Computed values

Calculations on hexagonal CuAlO2 (10-10) on top of tetragonal ZnGeAs2 (100) with r2SCAN+rVV10 yield an ideal work of separation of 0.753 J m-2, a smallest cross-interface atomic separation of 2.13 Å and an interfacial dipole energy of -0.338 eV. Calculations on HfAu2 (space group I4/mmm) with PET-OMat (a learned potential that was trained on PBE), at its own relaxed structure and not DFT's yield an atomic volume of 19 Å³/atom. With r2SCAN meta-GGA, we obtain for NiSn (space group P63/mmc) (-1.5% uniaxial strain along [0001]) a minimum optical phonon frequency ω_min at the Γ point (imaginary modes negative) of 136.3 cm-1. Calculations on K2Fe2SeS3 (space group P1) with r2SCAN+rVV10 shifted to the HSE06 gap yield a n (λ = 589 nm, E at 13° to b) of 2.42, a refractive index at 589 nm at 39° to the c axis of 2.60 and a refractive index at 589 nm in a direction 12° from the a axis of 2.85. Calculations on AgCuIn2Te4 (space group I-4) with r2SCAN+rVV10 yield an average Bader volume of Ag of 25.2 Å3, an average Bader volume of Cu of 17.2 Å3, an average Bader volume of In of 24.8 Å3 and an average Bader volume of Te of 40.2 Å3. With r2SCAN meta-GGA, we obtain for Hf4C3As (space group P63/mmc) an absorption cross section per unit volume of a small sphere in water from 400 to 700 nm of 16 μm²/μm³ and an absorption cross section per unit volume of a small sphere in water from 700 to 1350 nm of 6.0 μm²/μm³. Calculations on electrons in Li2BeSiO4 (space group Pc) with HSE06+SOC yield a Seebeck coefficient (1e+18 cm⁻³ doping, 900 K) of -563 uV/K, a Seebeck coefficient (1e+19 cm⁻³ doping, 900 K) of -366 uV/K and a Seebeck coefficient (1e+20 cm⁻³ doping, 900 K) of -179 uV/K. Calculations on the (11-20) surface of Li4OsH6 (space group R-3c) with r2SCAN meta-GGA yield an E_vac − E_VBM of 4.3 eV. With r2SCAN meta-GGA, we obtain for Rb3TlIn2O6 (space group C2/m) an average Rb Bader charge of 0.82 e, an average Tl Bader charge of 1.49 e, an average In Bader charge of 1.87 e and an average O Bader charge of -1.28 e. With r2SCAN, on the structure from PBE0, we obtain for K2Ga4O7 (space group C2221) a high-frequency dielectric constant calculated with r2SCAN of 3.00. Calculations on a defect pair of interstitial H and a vacant Hf site (H_i–Va_Hf) in monoclinic hafnium oxide with HSE06 hybrid DFT (remark: the host may rearrange around v_Hf–H_i(0)) yield a (0/−1) defect level above the top of the valence band of 1.73 eV and a (0/−1) defect level below the bottom of the conduction band of 3.95 eV. Calculations on Fe on the Ta site (FeTa) in sulvanite-type copper tantalum telluride with r2SCAN+rVV10 with HSE06 band edges yield a zero-phonon line for electron capture in charge state 0 of 0.94 eV, a Franck–Condon shift for electron capture at charge 0 of 0.05 eV, an emission maximum assuming radiative electron capture by a center of charge 0 of 0.89 eV and a luminescence band width at 300 K for capture of an electron by the defect with charge 0 of 0.12 eV. With rVV10, we obtain for PtPdSe4 (space group C2/m) (-0.75% biaxial strain in the (100) plane) a density of states within about 0.2 eV of the Fermi energy of 0.372 states/eV per atom, an elastic strain energy of 1.111 meV per atom and a mean in-plane normal stress in the tension-positive convention of -1.094 GPa. With r2SCAN meta-GGA, we obtain for La4O4Se3 (space group Amm2) a hull distance of 0.0 meV per atom, a cohesion energy of 6.28 eV/atom and a mass density of 6.10 g/cc. As measured, it has a density of 6.19 g/cm³ (single crystal, directly measured density). With r2SCAN+rVV10 with HSE06 band edges, we obtain for the Se self-interstitial (Se_i) in 3R-tungsten diselenide (in the growth that favours it most) a formation energy at the VBM for charge state +2 of 4.58 eV, a formation energy at the VBM for charge state +1 of 4.05 eV, a formation energy at the VBM for charge state 0 of 3.97 eV, a formation energy at the VBM for charge state -1 of 6.02 eV and a formation energy at the VBM for charge state -2 of 7.38 eV. With DFT (PBEsol), we obtain for Au2SiS2Se (space group Imm2) a mass density of 7.249 g/cc, a mean NN distance of 2.267 Å, an a of 4.018 Å, a unit cell dimension b of 11.25 Å, a lattice parameter c of 5.728 Å and an average nearest-neighbor distance at the 4-coordinate Au site of 2.494 Å. With r2SCAN meta-GGA, we obtain for AgSb2O6 (space group C2/m) an average Bader volume of Ag of 15.8 Å3, an average Bader volume of Sb of 9.1 Å3 and an average Bader volume of O of 13.5 Å3. With r2SCAN meta-GGA, we obtain for Fe3Si (space group Fm-3m) a crystal elongation from the Wulff construction of 1, a flatness of the Wulff construction of 1, an area-averaged γ of the equilibrium crystal shape (ECS) of 2.22 J m-2, a formation energy of a 5 nm nanoparticle of -0.013 eV/atom and a sphericity (Wulff construction) of 0.97. With r2SCAN meta-GGA, we obtain for Cu2TiS3 (space group Cmc21) a n(Cu 3d) per atom summed over filled states of 9.7, a mean energy of the filled copper 3d states measured from the valence band edge of -2.16 eV, a n(Ti 3d) per atom summed over filled states of 2.7, a mean energy of the filled titanium 3d states measured from the valence band edge of -2.96 eV, a n(S 3p) per atom summed over filled states of 4.8 and a mean energy of the filled sulfur 3p states measured from the valence band edge of -4.04 eV. Calculations on Mo on the As site (MoAs) in NbO(AsO4) (space group P4/n) with HSE06 hybrid DFT (remark: further charges may be stable) yield a (+1/0) defect level above the top of the valence band of 3.84 eV and a (+1/0) defect level below the bottom of the conduction band of 0.99 eV. Calculations on Zn2GeSiN4 (space group I-4) with r2SCAN meta-GGA yield a bulk modulus B of 202 GPa. With HSE06 hybrid DFT, we obtain for MoPt2 (space group Immm) (-1% biaxial strain in the (010) plane) an atomic volume of 15 Å³/atom. Measurements on unstrained MoPt2 (Immm) find a volume of 14.77 Å³/atom (diffraction). With r2SCAN meta-GGA, we obtain for Co2PtNiCu4 (space group P3m1) an atomic volume of 12 Å³/atom. With r2SCAN meta-GGA, we obtain for Cu3AmTe3 (space group R-3) an average Cu Bader charge of 0.23 e, an average Am Bader charge of 1.37 e and an average Te Bader charge of -0.69 e. Calculations on Gd2O2(SeO4) (space group I-42m) with r2SCAN meta-GGA yield an effective mass of electrons of 0.76 m0. With r2SCAN meta-GGA, we obtain for In3Sn (space group Fm-3m) an atomic volume of 27 Å³/atom. Calculations on Ba2Ag4Zn3Al (space group P-4m2) with r2SCAN meta-GGA yield a n(Al 3p) per atom summed over filled states of 2.9 and a mean energy of the filled aluminum 3p states measured from the Fermi level of -2.16 eV. With HSE06 hybrid DFT, we obtain for YP2O7 (space group Pa-3) a max abs(m) in O atomic spheres of 0.14 Bohr magnetons. Calculations on CsCl-type CaHg (space group Pm-3m) with r2SCAN+rVV10 yield a median-to-maximum ratio of the plasma frequencies along the three principal axes of 1, a solar-weighted absorptance of a planar surface of 25 % and a luminous transmittance in daylight (10 nm film) of 52 %. With r2SCAN+rVV10, we obtain for KGdGeS4 (space group P21) an electron effective mass along [010] of 1.1 m0, an electron m* at 4° relative to the a axis of 4.1 m0 and an electron effective mass m_e* at 4° from the (001) normal of 38 m0. With r2SCAN+rVV10, we obtain for a statistically disordered mixed crystal of Mn0.75Cd0.25Se (space group F-43m) a mixing energy of 5.2 meV per atom, a regular-solution interaction parameter of 0.055 eV per shared site and a mass density of 4.83 g/cc. With r2SCAN meta-GGA, we obtain for CsAgSi2 (space group P42/mmc) (remark: doubtful) a ⟨ε_∞⟩ of 5.072 and a n_avg (long-wavelength limit, mean over directions) of 2.252.